LDA gives hexagonal Co10CuPd (space group P-6m2, no. 187) (remark: doubtful: it includes the strain energy of another functional's geometry) an enthalpy of formation of 0.07 eV atom⁻¹.

r²SCAN shifted to the HSE06 gap predicts that Ag2RuF6 (space group P42/mnm) has an ordinary refractive index at 589 nm of 1.86 and a refractive index along the c axis at 589 nm of 1.81.

r2SCAN predicts that tetragonal Ba2CuO6U (space group I4/m, no. 87) has a computed band gap of 1.17 eV.

r2SCAN gives cubic ordered GaAs0.875P0.125 (space group F-43m, no. 216) (remark: signs depend on the cell's orientation) a r41 Pockels coefficient of 2.15 pm/V.

r²SCAN+D3(BJ) predicts that monoclinic As2Se3 (space group P21/c) (+0.75% biaxial strain in the (010) plane) has a lattice parameter along the a axis of 4.374 Å, a b of 9.963 Å, a lattice parameter c of 12.88 Å, a volumetric mass density of 4.850 g/cm^3, a mean nearest-neighbour distance of 2.409 Å and a d_min(Se–first shell) of 2.392 Å. As measured, As2Se3 (P21/c) has a = 4.3, b = 9.94, c = 12.906 Å (X-ray diffraction, on the paper's own axes). As measured, unstrained As2Se3 (monoclinic, P21/c) has a density of 4.85 g/cm³ (single crystal, 293 K).

r²SCAN+U gives monoclinic MgMn6O12 (space group Cc, no. 9) a max. atomic-sphere spin moment ms of 3.24 μ_B, a splitting between spin-up and spin-down bands averaged over the top 1 eV of filled states of 0.024 eV and an average spin splitting within 1 eV above the conduction band minimum of 0.014 eV.

r²SCAN+rVV10 gives gallium antimonide (100) [F-43m] on top of copper(I) iodide (100) [F-43m], fit 2 (remark: not checked against measurements) a valence band offset (GaSb relative to CuI) of -0.12 eV and a conduction band offset (GaSb relative to CuI) of -1.36 eV.

r²SCAN+rVV10 gives monoclinic C8H4Br2O2 (space group C2/c, no. 15) an average net Bader charge per C atom of 0.23 e, an average net Bader charge per H atom of 0.14 e, an average net Bader charge per O atom of -1.15 e and an average net Bader charge per Br atom of -0.05 e.

r2SCAN gives Nb8V (space group I4/mmm) a Nb 4d orbital occupancy per atom of 4.3, an EF-referenced center of mass of the occupied Nb 4d partial DOS of -1.69 eV, a V 3d orbital occupancy per atom of 3.8 and an EF-referenced center of mass of the occupied V 3d partial DOS of -1.44 eV.

MS1 predicts that trigonal F6NbZn (space group P312, no. 149) (at 15 GPa) has a DOS near EF (about ±0.2 eV) of 1.139 states/eV per atom.

r2SCAN gives WSb2S (space group C2/m) a PDOS(EF) of tungsten 5d orbitals per eV per atom of W of 0.25, a PDOS(EF) of antimony 5s orbitals per eV per atom of Sb of 0.012, a PDOS(EF) of antimony 5p orbitals per eV per atom of Sb of 0.13 and a PDOS(EF) of sulfur 3p orbitals per eV per atom of S of 0.036.

r2SCAN predicts that orthorhombic Al9Au2Ca3 (space group Immm, no. 71) has an optical absorption per unit volume of a small spherical particle in water between 400 and 700 nm of 12 μm²/μm³ and an optical absorption per unit volume of a small spherical particle in water between 700 and 1350 nm of 4.8 μm²/μm³.

r2SCAN gives Y4MgIn2 (space group R-3m) a Curie–Weiss temperature of 187 K.

r2SCAN predicts that W4TaN5 (space group P-6m2) has a mean atomic volume of 10.3 A^3/atom.

r²SCAN+rVV10 with HSE06 band edges predicts that sodium pentasulfide (110) [Pnma] on top of rubidium germanium iodide (110) [Pm-3m] has a valence band offset (Na2S5 relative to RbGeI3) of -0.44 eV and a conduction band offset (Na2S5 relative to RbGeI3) of 1.98 eV.

r2SCAN gives monoclinic BiNbO4 (space group P2/c, no. 13) a computed minimum direct energy gap of 2.556 eV. As measured, BiNbO4 (P-1) has an optical gap of 3.36 eV (at an unstated temperature, by diffuse reflectance, on a polycrystal).

r²SCAN+U gives Mg30MnVO32 (space group P4/mmm) an on-site magnetic moment m_Mn of 4.16 μ_B and an on-site magnetic moment m_V of -2.18 μ_B.

PBEsol predicts that the (0 0 1) face of tetragonal CrNb6O4 (space group P4/mmm, no. 123) has a specific surface energy of 1.42 J/m².

PBEsol gives a slab cut parallel to the (0001) plane of Al4Ir2Mn (thickness: approx. 13 Å, indexing: ordered cell, substitution: In for outermost Al) a computed band gap of 0.00 eV.

r²SCAN with HSE06's shift predicts that Sn15As22Sb27Te36 glass (remark: a learned potential made the glass) has a real part of the refractive index at 1550 nm of 5.346.

r2SCAN predicts that monoclinic GeSi5 (space group P2/c, no. 13) ((001)-plane biaxial strain: +1%) has a hole effective mass mh* harmonically averaged over directions of 0.204 m_0, an energy relative to the unstrained structure of 2.233 meV per atom and a direction-averaged in-plane stress σip (positive for tension) of 1.720 GPa.

PBEsol gives monoclinic AgAlCdSe3 (space group Cm, no. 8) a bulk modulus of 57 GPa.

r2SCAN gives hexagonal CrMoP (space group P-62m, no. 189) a PDOS(EF) of molybdenum 4d orbitals per eV per atom of Mo of 0.96, a PDOS(EF) of chromium 3d orbitals per eV per atom of Cr of 0.79 and a PDOS(EF) of phosphorus 3p orbitals per eV per atom of P of 0.11.

r²SCAN+rVV10 gives GeTa2Te6 (space group C2/m) (no spin) a volumetric mass density of 8.20 g/cm^3, a cohesive energy of the solid of 4.28 eV atom⁻¹ and a N(EF) of 0.359 per eV per atom.